Calculated properties

cooperite (platinum monosulfide) | GGA-PBE | mean atomic volume 19 Å³ per atom; vs measured: volume 18.36 Å³/atom (diffraction)